At the r²SCAN level, Lu2 Pd1 Zn1 [Fm-3m] shows a D_calc of 10.66 g cm⁻³, an atomisation energy per atom of 4.21 eV/atom and a density of states at the Fermi level of 0.47 per eV per atom. According to HSE06, As1 F2 K1 Pb2 [P-6m2] (at a pressure of 2 GPa) has a theoretical band gap of 0.67 eV. At the r²SCAN+rVV10 level, Ag2AlBSe4 [I-4] shows a static relative permittivity of 9.4. At the r²SCAN level, ThHf2W2Al18 [Fd-3m] shows a hyperbolic window width ΔE of 0.00 eV, a C* value in CIELAB colour space of 2, a perceptual lightness L* of 81, an a* of 2, a CIE 1976 colour parameter b* of -1 and a minimum principal-axis plasma energy ħω_p,min of 1.86 eV. According to r²SCAN+rVV10, Cs2 F6 Na1 Tl1 [Fm-3m] has a D_calc of 5.70 g cm⁻³, a decomposition energy ΔEd (compound minus competing phases) of -43 meV atom⁻¹ and an atomisation energy per atom of 3.78 eV/atom. According to PBE, Al1 B1 P2 [P3m1] has a theoretical band gap of 0.48 eV. At the r²SCAN level, SrGaSi [P-6m2] shows an average volume per atom of 23.9 Å^3/atom. At the PBE+U level, BeMnO2 [I-42d] shows a D_calc of 4.06 g cm⁻³. According to PBEsol, L11 PtCu (at a pressure of 5 GPa) has a phonon-limited basal-plane resistivity at 300 K of 2.514 uOhm cm, a 300 K lattice-scattering resistivity along c of 4.551 uOhm cm, a λ of 0.137 and an electronic mean free path at T = 300 K of 30.21 nm. At the phonons alone in r²SCAN, at 300 K level, Sc2Mg2Cd3Zn [P-4m2] shows a mean free path of conduction electrons at 300 K with the r2SCAN meta-GGA of 13.5 nm. According to r²SCAN+U, Cr1 Li1 O2 [Fd-3m] has a wavenumber of the softest optical mode at Γ across the two spin configurations of 207 cm⁻¹ and a spin-phonon frequency shift Δω at Γ of 59 cm⁻¹. At the r²SCAN+rVV10 level, Ga2 Mg1 S4 [I-4] shows a D_calc of 3.17 g cm⁻³, a decomposition energy ΔEd (compound minus competing phases) of 13 meV atom⁻¹ and an atomisation energy per atom of 3.96 eV/atom. According to r²SCAN, Bi1 Ca2 Ge2 [P4/mbm] has a D_calc of 5.60 g cm⁻³, a decomposition energy ΔEd (compound minus competing phases) of 61 meV atom⁻¹, an atomisation energy per atom of 3.49 eV/atom and a density of states at the Fermi level of 0.20 per eV per atom. According to r²SCAN, C2 Mo1 Nb1 Ti1 [R3m] (remark: without LO-TO splitting) has a maximum zone-center phonon frequency (no LO-TO splitting) of 627 cm⁻¹. At the GW (G0W0 from PBE) level, α-LiAlO2 [R-3m] shows a theoretical lowest direct bandgap of 9.326 eV. At the r²SCAN level, Co1 Ni1 Te2 [P-3m1] shows an average volume per atom of 18.6 Å^3/atom. According to PBEsol, Cr1 K1 O4 P1 [C2/c] has a magnetization M of 0.00 Bohr magnetons per atom. According to r²SCAN+U, F6 Fe1 He2 Zr1 [I4/mmm] has an average volume per atom of 13.6 Å^3/atom. At the r²SCAN level, Pt3 Te2 [R32] shows a theoretical band gap of 0.00 eV. At the PBEsol level, vacancy-ordered double perovskite Rb2SnCl6 (at a pressure of 1 GPa) shows a frequency of the lowest Γ-point optical mode (negative values denote imaginary frequencies) of 32.94 cm⁻¹. At the PBE0@PBE level, the (010) surface of Ga5P4As [Cm] (5.9 Å film) shows a theoretical band gap of 1.76 eV. Experimentally, bulk Ga5P4As (alloy, F-43m) has a band gap of 2.2 eV (300 K). According to r²SCAN, GdZnSbO [P4/nmm] has a D_calc of 7.53 g cm⁻³, a decomposition energy ΔEd (compound minus competing phases) of -11 meV atom⁻¹ and an atomisation energy per atom of 4.56 eV/atom. According to r²SCAN, Li3 Mn5 N4 [Cm] has a site magnetic moment (max.) of 3.21 Bohr magnetons, a volume magnetization μ0M of 0.00 T and a Fermi-level spin polarization magnitude of 0.0 %. According to r²SCAN, Pd1 Rh1 Ti4 [Cmmm] has a D_calc of 7.12 g cm⁻³, a decomposition energy ΔEd (compound minus competing phases) of 14 meV atom⁻¹, an atomisation energy per atom of 5.26 eV/atom and a density of states at the Fermi level of 0.64 per eV per atom. At the HSE06 level, Be3 Mg1 Se4 [P-43m] shows a theoretical Eg^dir of 3.61 eV. According to PET-OMAD-S (machine-learned potential), tetragonal LaOCl [P4/nmm] has an average volume per atom of 19.7 Å^3/atom. In the lab, it shows a volume of 19.46 Å³/atom (diffraction). At the r²SCAN level, Co1 H6 K2 Li1 [Fm-3m] shows a D_calc of 2.24 g cm⁻³ and an atomisation energy per atom of 2.50 eV/atom. According to r²SCAN, from the optical spectrum, Sr2Pd6B [Fm-3m] has a Drude plasma frequency of 3.99 eV. At the PET-OMAD, quasi-harmonic to first order (on a structure that the potential relaxed and DFT didn't) level, Ca1 Cs1 Os4 P4 [P4/mmm] shows a mean linear thermal expansivity at 300 K calculated with a machine-learned force field (MLFF) of 11.3 10⁻⁶/K, an average Grüneisen parameter at 300 K from a machine-learning potential of 1.11, an axial thermal expansivity along a at T = 300 K using a machine-learned force field of 7.3 10⁻⁶/K, an αb (300 K, MLIP) of 7.3 10⁻⁶/K and an αc (300 K, MLIP) of 19.3 10⁻⁶/K. At the r²SCAN level, Al1 H1 Si1 Sr1 [P3m1] (biaxially strained by -1.5% in the (0001) plane) shows an average volume per atom of 18.7 Å^3/atom. According to PBE, Ni4 Sb3 Sc3 [P3m1] has a D_calc of 6.90 g cm⁻³, an atomisation energy per atom of 4.68 eV/atom and a density of states at the Fermi level of 0.26 per eV per atom. According to r²SCAN, Cs2 F6 Ge1 [Fm-3m] has a D_calc of 4.15 g cm⁻³, a decomposition energy ΔEd (compound minus competing phases) of -65 meV atom⁻¹ and an atomisation energy per atom of 4.19 eV/atom. When it is measured, the density is 4.1 g/cm³ (298 K).